Simulation summary

Compound	Space group	Case	Method	Remark	Result	experiment
RhCuB (rhodium copper boride)	Fdd2, #43	-	r2SCAN	-	E_f -0.24 eV per atom	-
La₂YSn intermetallic	P4/mmm, #123	neutral yttrium vacancy defect, 32-atom cell, from the pure elements	PBEsol	-	E_form 1.27 eV	-
CsZnSnCl₅ (cesium zinc tin chloride)	C2/c, #15	-	r2SCAN+rVV10	-	EFG V_zz (Cs) 6.90 ×10²¹ V/m²; asymmetry parameter η of the Cs EFG tensor 0.56; unsigned quadrupole coupling constant (QCC) of Cs 0.573 MHz; highest Cs NQR frequency 0.119 MHz; EFG V_zz (Zn) -1.36 ×10²¹ V/m²; asymmetry parameter η of the Zn EFG tensor 0.41	-
C₆H₇NO₃	P2₁/m, #11	-	r2SCAN+rVV10	-	density-of-states mass of conduction electrons 2.9 mₑ; effective density of states in the conduction band at 300 K 1.2e+20 cm^-3; energy separation to the next conduction band 0.76 eV; m_h 2.8 mₑ; DOS effective mass m*_DOS (holes) 3.7 mₑ; VB effective density of states at 300 K 1.8e+20 cm^-3	-
InAl₂N₃ (indium aluminum nitride)	Cc, #9	-	r2SCAN	-	second-order elastic constant C11 357 GPa; second-order elastic constant C12 118 GPa; second-order elastic constant C13 81.9 GPa; second-order elastic constant C22 355 GPa; second-order elastic constant C23 87.6 GPa; second-order elastic constant C33 370 GPa	-
α-aluminum(III) oxide	-	calcium–vacancy defect pair (Ca_Al–Vac_Al)	PBE0	Ca_Al–v_Al(0) can rearrange into a lower defect; Ca_Al–v_Al(-1) can rearrange into a lower defect; Ca_Al–v_Al can rearrange into a lower defect	(0/−) thermodynamic transition level above the valence band edge 2.02 eV	-
cubic Yb₃KF₁₀	-	at 300 K	r2SCAN	-	phonon frequency below which 50% of the heat is carried for a grain size of 100 nm 56 1/cm; phonon frequency below which 90% of the heat is carried for a grain size of 100 nm 144 1/cm	-
Ti3Mo2Pd	P4/mmm	-	PET-MAD-S 1.6 (machine-learned potential)	-	E_f -0.32 eV per atom	-
Ca₂LaInSe₄ (calcium lanthanum indium selenide)	P2/m, #10	at 300 K	r2SCAN+rVV10	These force constants put the top of the spectrum at 230 cm⁻¹, where frozen waves give 243, so the fit is doubtful	intragrain lattice thermal conductivity along a for a grain size of 100 nm 1.6 W/(m K); lattice thermal conductivity κ_L of an individual 100 nm crystallite along the b axis 1.8 W/(m K); κ_L ∥ c (within one 100 nm grain) 1.4 W/(m K)	-
Fr₂Ga₃ intermetallic	I4/mmm, #139	-	r2SCAN shifted to the HSE06 gap	-	static index of refraction (electronic only) 4.30; high-frequency dielectric constant 18.5; refractive index at 589 nm 3.63; long-wavelength birefringence 0.299; birefringence Δn at 589 nm 0.428; lowest photon energy with direct absorption coefficient α_dir ≥ 1 μm⁻¹ 0.73 eV	-
Li₂CeVO₄ (lithium cerium vanadium oxide)	I-4m2, #119	-	r2SCAN+U	-	effective hole mass parallel to the ab plane 3.7 mₑ	-
dipotassium triselenide	Cmc2₁, #36	-	r2SCAN+rVV10 shifted to the HSE06 gap	-	index of refraction along a at a wavelength of 589 nm 3.45; n (E ∥ b, λ = 589 nm) 2.16; refractive index along the c axis at 589 nm 2.51	-
hexagonal lanthanum sesquioxide	-	nitrogen–yttrium defect pair (N_O–Y_La)	r2SCAN	-	metastable (+/0) thermodynamic transition level above the valence band edge 1.14 eV	-
GaAl₂Te₃ (gallium aluminum telluride)	C2/m, #12	-	HSE06 + SOC	-	intrinsic conductivity normalised by the relaxation time τ at 900 K 7.2e-05 ×10¹⁸ per Ω m s	-
RbTlO (rubidium thallium oxide)	C2/m, #12	-	r2SCAN+rVV10	-	E_f -1.11 eV per atom	-
YMgCuP₂ (yttrium magnesium copper phosphide)	P3m1, #156	at 300 K	r2SCAN	-	third-order anharmonic force in classically sampled thermal configurations as a percent of the harmonic force 18; percentage contribution of four-phonon processes to the scattering of heat-carrying phonons 20; coherence contribution to lattice thermal conductivity in percent 5	-
tungsten dinitride	Fd-3m, #227	-	r2SCAN	-	maximum Pockels coefficient r_max 0.00 pm/V; maximum n³r 0.00 pm/V; maximum n³r/ε with ε along the applied field 0.00 pm/V	-
orthorhombic silicon(IV) sulfide	-	at 600 K	r2SCAN+rVV10	-	third-order anharmonic force in classically sampled thermal configurations as a percent of the harmonic force 21; percentage contribution of four-phonon processes to the scattering of heat-carrying phonons 30; coherence contribution to lattice thermal conductivity in percent 3	-
lithium selenoindate	R-3m, #166	-	r2SCAN+rVV10	-	density ρ 5.44 g/cc; cohesive energy per atom 3.41 eV per atom	LiInSe2 (orthorhombic, Pna21): density 4.47 g/cm³
MoIr₂Al intermetallic	P4/mmm, #123	(110) slab, 6.0 Å film	HISS	-	E_vac − E_F 4.84 eV	-
zinc-blende CdS	F-43m	interstitial Al	a hydrogen-like model (on r2SCAN's band mass)	a hydrogen-like estimate	donor transition level below the conduction band minimum 0.03 eV; deepest defect transition level, from the nearer of the VBM and CBM 0.24 eV	-
YRuRh₂B (yttrium ruthenium rhodium boride)	P4/mmm, #123	-	r2SCAN	-	ħω_p (intraband, unscreened) 4.27 eV; smallest eigenvalue of the unscreened plasma frequency tensor 3.94 eV; lowest volume plasmon energy E_p 13.69 eV; solar absorptance of an opaque sample 47 %; luminous transmittance T_lum for a 10 nm thin film 20 %; width of the hyperbolic region 0.00 eV	-
Fe₆GeB₂	Immm, #71	-	r2SCAN	-	(ρλ)_max (worst transport axis) 15.9 ×10⁻¹⁶ Ω m²; spin polarisation of the current 65 %	-
NaCdF₃ (sodium cadmium fluoride)	Pm-3m, #221	-	G0W0+BSE	-	ground-state direct-exciton binding energy 1.623 eV; first bright exciton energy E_X 6.249 eV; absorption edge at α = 10 μm⁻¹ 6.017 eV; optical reflectivity at a wavelength of 589 nm 3.403 %; refractive index at 589 nm 1.452	-
Sc₄Hf₃O₁₂ (scandium hafnium oxide)	P-1, #2	-	GW (G0W0 from r2SCAN)	-	theoretical bandgap 6.71 eV	-
TaRh₂Zn intermetallic	I4/mmm, #139	-	PBEsol + SOC	-	intraband plasma frequency Ω_p 4.9 eV; r.m.s. band velocity at the Fermi level 0.65 ×10⁶ m/s; ħω_ln 14 meV; coupling-weighted RMS phonon energy 17 meV; EPC constant λ × second moment of the phonon energy ⟨ω²⟩ 69 meV²; median phonon energy weighted by α²F(ω)/ω 16 meV	-
Sr₂CaTe₃ (strontium calcium telluride)	P-3m1, #164	-	r2SCAN shifted to the HSE06 gap + SOC	-	static index of refraction (electronic only) 2.35; high-frequency dielectric constant 5.54; refractive index at 589 nm 2.53; long-wavelength birefringence 0.002; birefringence Δn at 589 nm 0.003; lowest photon energy with direct absorption coefficient α_dir ≥ 1 μm⁻¹ 3.08 eV	-
BaZnOS	Cmcm	at 600 K	r2SCAN	-	third-order anharmonic force in classically sampled thermal configurations as a percent of the harmonic force 29; percentage contribution of four-phonon processes to the scattering of heat-carrying phonons 17; coherence contribution to lattice thermal conductivity in percent 14	-
CuYb₂Ge₄O₁₂	P-1, #2	-	r2SCAN+U	-	largest spin magnetic moment in an atom-centered sphere 0.95 μB	-
PaRbOS₂	P2₁/m, #11	-	r2SCAN+rVV10	-	2p orbital population per O atom (occupied states) 4.5; oxygen 2p band centre (filled states only, valence band top at zero) -2.58 eV; 3p orbital population per S atom (occupied states) 4.6; sulfur 3p band centre (filled states only, valence band top at zero) -1.19 eV	-
AlSi7C8	F-43m	-	r2SCAN	-	G 138 GPa; Young's modulus 340 GPa	-
strontium cobalt tungstate	Fm-3m, #225	+1.6% biaxial strain in the (001) plane	PET-OMat-S (machine-learned potential)	-	atomic volume 13.2 Å³/atom	unstrained Sr2CoWO6 (P21/c): volume 12.39 Å³/atom (diffraction)